Simulation summary

Compound  Space group  System  Method  Cell volume per atom [A^3/atom]  expt.
TaGa3  No. 139  -  r²SCAN  16  volume = 16.05 Å³/atom (diffraction)
NaCl-type sodium iodide  -  under 0.5 GPa pressure  GGA-PBE  34  NaI (Fm-3m) at ambient pressure: volume = 33.90 Å³/atom (diffraction)
MoP2O7  No. 4  -  r2SCAN+U  14  MoP2O7 (Pa-3): volume = 12.53 Å³/atom (diffraction)
SrSn2Se4  No. 40  -  r2SCAN+rVV10  30  SrSn2Se4 (Fdd2): volume = 28.99 Å³/atom (293 K, diffraction)
wurtzite zinc monosulfide  No. 186  uniaxial strain ε = +0.5% along [0001]  Stillinger-Weber (force field)  20  unstrained ZnS (P63mc): volume = 19.81 Å³/atom (diffraction)
MgI2 (magnesium diiodide)  No. 164  -  GGA-PBE  40  volume = 34.18 Å³/atom (150 K, diffraction)
CrRuP  No. 62  -  DFT-LDA  12  -
SnBi2Se4  No. 69  -  GGA-PBEsol  28  -
CaNi2Al3  No. 191  -  r2SCAN+rVV10  16  -
PbLaO2(NO3)  No. 8  -  vdW-DF-cx  15  -
B2 TiRu  Pm-3m  -  PBE+SOC  15  volume = 14.42 Å³/atom (diffraction)
tetragonal BiCoO3  P4mm  -  r²SCAN  13  -